Calculated properties

- Cl (Pbca, orthorhombic): r²SCAN+D3(BJ) atomic volume 27.4 Å³/atom [expt.: Cl (Cmce): volume 28.86 Å³/atom (113 K, diffraction)]
- Cu3Sc2AlO6 (C2/m): PET-MAD-S 1.6 (machine-learned potential) atomic volume 11.8 Å³/atom
- ZrS2IBr (P-1): HSE06+D3 atomic volume 29.4 Å³/atom
- Ga5HfSc2 (I4mm, tetragonal): r²SCAN atomic volume 17.9 Å³/atom